According to DFT-r2SCAN, calcite CaCO3 (R-3c) (+1.5% uniaxial strain along [0001]) has a hole mass (harmonic mean over directions) of 2.631 m_e.

At the DFT-r2SCAN level, full-Heusler SnPd2Sc shows a density of 8.94 g/cm³, a cohesive energy of 4.76 eV/atom and a states at Fermi level of 0.42 per eV per atom.

At the GW (G0W0@PBE) level, rock-salt calcium monotelluride (Fm-3m) shows a calculated band gap of 2.75 eV. As measured, it has an optical gap of 4.1 eV.

At the GW (G0W0@PBE) level, B1 calcium monosulfide (uniaxial strain ∥ [001]: -1.2%) shows a calculated smallest direct gap of 4.915 eV. When unstrained CaS (NaCl type, Fm-3m) is measured, the smallest direct gap is 5.34 eV (single crystal, 2 K, direct gap at X point).

At the optB88-vdW level, AlAg (P-6m2) shows a calculated band gap of 0.00 eV.

At the DFT-r2SCAN level, SrZnGeH2 (P3m1) shows a calculated least direct gap of 1.01 eV.

According to DFT-r2SCAN, GaPdLi (Pnma) has an energy above competing phases of 12 meV/atom and a states at Fermi level of 0.22 per eV per atom.

According to DFT-PBEsol, delafossite CoPtO2 (ε_biax = +1.5% in the (0001) plane) (remark: doubtful) has a Drude plasma energy (along c) of 0.074 eV, a resistivity times mean free path, ρλ (mean over directions) of 22.14 10⁻¹⁶ Ω m² and a resistivity times mean free path, ρλ (along c) of 77350 10⁻¹⁶ Ω m².